{"compound": "FeZr3Hf3Se2", "space_group": "P-62m, hexagonal", "system": "m/n superlattice, m = 1, n = 1", "method": "HSE12", "electronic density of states near the Fermi level (within about 0.4 eV) [states/eV per atom]": 0.341}
{"compound": "ReWS4", "space_group": "P-1, triclinic", "system": "two-dimensional crystal, 1-layer", "method": "HSE06+D3(BJ)", "theoretical minimum direct band gap [eV]": 0.807}
{"compound": "Al2ZnS4", "space_group": "Fd-3m, cubic", "system": "S_Zn defect", "method": "DD-RSH-CAM", "transition level ε(1-/2-) measured from the VBM [eV]": 2.75, "transition level ε(1-/2-) measured down from the CBM [eV]": 1.11}
{"compound": "Sr4Bi4Mn2Nb4O23", "space_group": "C2/m", "method": "r2SCAN+U shifted to the HSE06 gap", "theoretical onset–gap separation (E_onset − E_gap) [eV]": 0.69, "threshold energy for direct absorption of 10 per micrometer [eV]": 4.06, "direct absorption coefficient at 589 nm [per μm]": 0.00, "ideal solar cell efficiency for a 0.5 μm thick absorber with direct absorption only [%]": 4.3}
{"compound": "MgSr2Sb2(110)", "space_group": "Cmc2_1, orthorhombic", "system": "d_slab = 9.2 Å", "method": "HSEsol", "theoretical electronic band gap [eV]": 1.2}
{"compound": "Sm/CdTe(110) stack", "method": "r2SCAN with HSE06 band edges", "remark": "this method failed a lab check: a barrier's change between two contacts on one III–V crystal; this method failed a lab check: a barrier's change between two nitrides or other such compounds on Si or Ge; 4f levels left out", "n-SBH [eV]": -0.144, "p-SBH [eV]": 1.39}
{"compound": "melilite-type V2CoK2O7", "method": "r2SCAN+U", "mean on-site interatomic force constant (IFC) for K [N/m]": 38, "mean on-site interatomic force constant (IFC) for Co [N/m]": 205, "mean on-site interatomic force constant (IFC) for V [N/m]": 804, "mean on-site interatomic force constant (IFC) for O [N/m]": 247}
{"compound": "C8H11Cl2CuN2", "space_group": "P-1, triclinic", "method": "r2SCAN+rVV10", "elastic constant C24 [GPa]": 3.7, "elastic constant C25 [GPa]": -2.0, "elastic constant C26 [GPa]": 7.0, "elastic constant C34 [GPa]": 2.9, "elastic constant C35 [GPa]": -2.3, "elastic constant C36 [GPa]": 0.0}
{"compound": "SnHgCuAgTe4(001)", "space_group": "I-4, tetragonal", "system": "terminated by 2 Te, with AgCu beneath", "method": "r2SCAN+rVV10", "E_vac − EF [eV]": 5.3}
{"compound": "KAsO3", "space_group": "P-1", "method": "r²SCAN", "effective hole mass mh parallel to [110] [m₀]": 7.1, "hole effective mass mh* at 4° to the [1−10] axis [m₀]": 43}
{"compound": "Ba8SrMg2", "space_group": "C2/m", "method": "r²SCAN", "net magnetization [Bohr magnetons per atom]": 0.1}
{"compound": "Hf8B4O3", "space_group": "R-3m, rhombohedral", "method": "r²SCAN", "ΔEf [eV per atom]": -1.5}
{"compound": "alpha-Al2O3", "space_group": "R-3c", "system": "C on O's site next to interstitial Cu", "method": "HSE", "remark": "C_O–Cu_i(+5) can rearrange into a lower defect; C_O–Cu_i(+5) may not be converged; the host may rearrange around C_O–Cu_i(+5); a level of C_O–Cu_i may be missing", "metastable transition level ε(6+/5+) measured from the VBM [eV]": 0.17, "metastable transition level ε(6+/5+) measured down from the CBM [eV]": 7.94}
{"compound": "InSbSe2", "space_group": "R-3m, rhombohedral", "method": "r2SCAN + SOC", "remark": "The undoped crystal's own electrons and holes change the coefficient by 10 μV/K or more up to 10²⁰ per cm³ at 300 K, up to 10²⁰ at 600 K and up to 10²⁰ at 900 K, and the second set's often at heavier doping and lower temperature too. Those values hang on the overlap, and on giving electrons and holes the same relaxation time. r2SCAN can close a real gap. HSE06 gives these bands no gap", "Seebeck coefficient Sa of the undoped material at 300 K [uV/K]": -14, "Seebeck coefficient Sa of the undoped material at 600 K [uV/K]": 8, "Seebeck coefficient Sa of the undoped material at 900 K [uV/K]": 18, "Seebeck coefficient along c at zero doping and T = 300 K [uV/K]": 47, "Seebeck coefficient along c at zero doping and T = 600 K [uV/K]": 65, "Seebeck coefficient along c at zero doping and T = 900 K [uV/K]": 60}
{"compound": "ordered In0.8Ga0.2N", "space_group": "Immm, orthorhombic", "experiment": "In0.8Ga0.2N (alloy, P63mc): band gap = 0.98 eV (film, 10 K, photoluminescence)", "method": "WC", "remark": "doubtful: the gap is so narrow that the bands may be crossed or inverted", "theoretical electronic band gap [eV]": 0.0}
{"compound": "Fe2S3", "space_group": "R-3, rhombohedral", "method": "GGA-PBEsol", "ΔEf [eV per atom]": -0.5}